Simulation summary

GaAl₂PSb₂ in P3m1 / PBEsol / lowest ω_opt(Γ) (< 0 if imaginary): 41.85 cm^-1
Ba₂SrWO₆ in C2/m / HSE06 / calculated Eg (direct): 4.45 eV
LiSi₂BO₆ in C2 / r2SCAN / mass density: 2.63 g/cm3 / energy of cohesion: 6.23 eV atom⁻¹
KAgCl2 in P4/mmm / PBEsol / θD from the mean sound velocity: 202.3 K
MgCdTe₂ in P3m1, at 2 GPa / HSE06@PBE / calculated band gap Eg: 2.28 eV
Cs₂O (cesium oxide), (11-20)-oriented slab, about 8 Å thick, with K for the outermost Cs / HSE06@PBE / calculated lowest direct bandgap: 1.735 eV
RbMn₄AsSe₃ in Amm2 / r2SCAN+rVV10 / largest local moment: 4.00 Bohr magnetons / net magnetization: 0.00 T / lowest energy among non-FM spin configurations, referenced to FM: -446 meV per magnetic atom
Dy2Ni3B6 in Cmmm / PBE / ΔEf: -0.57 eV atom⁻¹
CoSBr in Pmmn, 2D form, 1 layer / vdW-DF-cx / cleaving energy: 0.36 J/m2
Rb₂TaSbO₆ in C2/m / PBEsol / cell volume per atom: 16.6 Å³/atom
Ba4Mo13O14N7 in P4/mmm / a learned potential, Reuss's bound at 300 K, on a structure that the potential relaxed and DFT didn't / Reuss-averaged bulk modulus BR at 300 K (ML potential): 228.1 GPa
LaSiGe in P2/c, 2 + 2 superlattice / PET-MAD-S 1.6 (machine-learned potential) / B0: 64 GPa
CaC2-type yttrium dicarbide, +1.5% shear strain between [001] and [100] / PBEsol / average nearest-neighbour interatomic distance: 1.675 Å / d_min(Y–first shell): 2.425 Å / longest center-to-vertex distance in the Y coordination polyhedron: 2.653 Å
VF₄ (vanadium tetrafluoride) in I4₁md / r2SCAN+U / largest local moment: 0.75 Bohr magnetons / net magnetization: 0.19 T / lowest energy among non-FM spin configurations, referenced to FM: 2 meV per magnetic atom
half-Heusler LiCdAs / r2SCAN+rVV10 / G: 34 GPa / tensile modulus: 85 GPa
LuCo₄B₄ in P4₂/nmc / r2SCAN / largest local moment: 0.61 Bohr magnetons / net magnetization: 0.00 T / absolute value of the spin polarization at EF: 0.0 % / lowest energy among non-FM spin configurations, referenced to FM: -5 meV per magnetic atom
In2SiH2Te2 in Imm2 / r2SCAN / mass density: 4.46 g/cm3 / energy above the lowest-energy combination of other phases: 79 meV/atom / energy of cohesion: 2.86 eV atom⁻¹
Fe₃VO₆ in R3 / r2SCAN / mass density: 5.24 g/cm3 / energy above the lowest-energy combination of other phases: 14 meV/atom / energy of cohesion: 5.50 eV atom⁻¹
Cs₂NiBr₆ in Fm-3m / HSE06 / calculated Eg (direct): 1.11 eV
cubic zirconium nitride, -3% biaxial strain in the (001) plane / r2SCAN / ab-plane ρ × λ: 6.264 10⁻¹⁶ Ω m² / ρ0λ along c: 6.879 10⁻¹⁶ Ω m² / strain energy per atom: 47.21 meV/atom / average in-plane stress (σxx + σyy)/2 (tensile > 0): -22.64 GPa
Ni5SiSe2 in I4/mmm / r2SCAN+rVV10, harmonic / min. optical phonon freq. at Γ (DFT-r2SCAN, neg. if imag.): 95 cm^-1 / largest vibrational wavenumber at the Brillouin-zone centre (r2SCAN, LO shift omitted): 336 cm^-1 / min. cell-doubling phonon freq. (r2SCAN, imaginary as negative): 28 cm^-1 / frequency of the leading phonon instability in r²SCAN (negative, 0 if no mode is unstable): 0 cm^-1 / maximum phonon frequency (r2SCAN): 367 cm^-1 / centre of gravity of the r²SCAN vibrational density of states: 212 cm^-1
sudburyite (PdSb) in P63/mmc, +1% biaxial strain in the (0001) plane / PBEsol / resistivity ρ at 300 K: 15.4 uOhm cm
BaLaCoO4 in C2/m / r2SCAN+U / mass density: 6.80 g/cm3
Na2Zn2W3O12 in P1 / r2SCAN / mass density: 5.36 g/cm3 / energy of cohesion: 5.45 eV atom⁻¹
Na3VSe4 in I-43m / PBEsol / elastic constant C44: 0.85 GPa / Poisson's ratio (Voigt–Reuss–Hill average): 0.426
BiAs (bismuth arsenide) in Fm-3m / r2SCAN+rVV10 / mass density: 8.90 g/cm3 / energy above the lowest-energy combination of other phases: 51 meV/atom / energy of cohesion: 2.80 eV atom⁻¹ / DOS at EF: 0.04 per eV per atom
TiNb₄Si₃ in I4/mcm / r2SCAN / mass density: 6.60 g/cm3 / energy above the lowest-energy combination of other phases: -50 meV/atom / energy of cohesion: 6.35 eV atom⁻¹ / DOS at EF: 0.26 per eV per atom
Ba3Mn9Sb2As6 in I4mm / r2SCAN+rVV10 / ΔEf: -0.76 eV atom⁻¹
LiAlH₄ (lithium aluminum hydride) in I-4 / r2SCAN / ω_max(Γ) without LO-TO splitting: 1897 cm^-1 / frequency of the most intense Raman mode in the 120–400 cm⁻¹ range: 382 cm^-1 / Raman scattering efficiency of the strongest peak in the 120–400 cm⁻¹ range: 22.3 10⁻⁹ per cm and steradian / total Raman scattering efficiency in the 120–400 cm⁻¹ range (excluding LO modes): 36.5 10⁻⁹ per cm and steradian / area of the most intense Raman band in the 120–400 cm⁻¹ range as a percentage of the full-spectrum area: 4 % [observed: LiAlH4 (alpha, monoclinic, P21/c): highest zone-centre phonon 1829 cm⁻¹ (powder, 300 K, Raman spectroscopy)]
K4CdSb2 in R-3m, on the lattice of K4CdAs2 / PBEsol / calculated lowest direct bandgap: 1.251 eV
Pb₂ZrTiO₆ (PZT 50/50) in R3m / HSE06 / net magnetization: 0.00 Bohr magnetons per atom
NaNi₂O₄ in C2/m, u: 7.9, double counting: following, kelvin: 600 / PBEsol+DMFT at 600 K with U = 7.9 eV / magnetic-ion contribution to the states at the poorer edge of the DMFT gap (0 if there is no gap or a wide band sets it): 0.0 %